First-principles data

We ran r²SCAN on GaLa2Rh (#11) and found that its bulk modulus is 55 GPa.

When BaBi4CaMg4 (#164) is calculated with r²SCAN, the bulk modulus is 37 GPa.

We ran revPBE+D3, under hydrostatic pressure on orthorhombic GaLaO3 and found that its bulk modulus is 159 GPa. As measured, it has a bulk modulus of 172 GPa (isothermal equation of state from diffraction to 2.2 GPa).

When Ca5MgZn4 (#123) is calculated with r²SCAN, the bulk modulus is 34 GPa.

When Cu2BeGeS4 (I-4) is calculated with r²SCAN, the bulk modulus is 89 GPa.

When LiLuS2 (#166) is calculated with GGA-PBEsol, the bulk modulus is 55 GPa.

We ran r²SCAN on Rh3Zn2Ga (Cmmm) and found that its bulk modulus is 203 GPa.

We ran r²SCAN on Mg2RhGa3 (P63/mmc) and found that its bulk modulus is 99 GPa.

When BiSe2Ti (#187) is calculated with PET-OMat-S (machine-learned potential), the bulk modulus is 60 GPa.

When Al2Co2Si (#164) is calculated with r²SCAN, the bulk modulus is 175 GPa.

We ran r²SCAN on Sc3TiZr (#38) and found that its bulk modulus is 67 GPa.

We ran r²SCAN on CrO5Y2 (#62) and found that its bulk modulus is 144 GPa.

When BaNiP2V (#119) is calculated with GGA-PBEsol, the bulk modulus is 82 GPa.

When MgZn3S4 (C2) is calculated with GGA-PBEsol, the bulk modulus is 84 GPa.

We ran r²SCAN on BaS8Ti4 (#166) and found that its bulk modulus is 42 GPa.

We ran SevenNet-l3i5 (machine-learned potential) on W2V2Ge3Si5 (P4mm) and found that its bulk modulus is 220 GPa.

We ran r²SCAN on Ag3PdTi8 (#123) and found that its bulk modulus is 127 GPa.

We ran r²SCAN on BaCa2Pt2 (#36) and found that its bulk modulus is 47 GPa.

We ran HSE on CoIn2Zr6 (#189) and found that its bulk modulus is 107 GPa.

When YScS2 (R-3m) is calculated with r²SCAN, the bulk modulus is 102 GPa.

We ran r²SCAN on Cd5O6Zn (#12) and found that its bulk modulus is 152 GPa.

When LiBr·H2O (#63) is calculated with r²SCAN, the bulk modulus is 26 GPa.

We ran r²SCAN+D3(BJ) on C46H44N6Se2 (P-1) and found that its bulk modulus is 12 GPa.

When RaNiO(O2) (Cmc21) is calculated with r²SCAN+U, the bulk modulus is 68 GPa.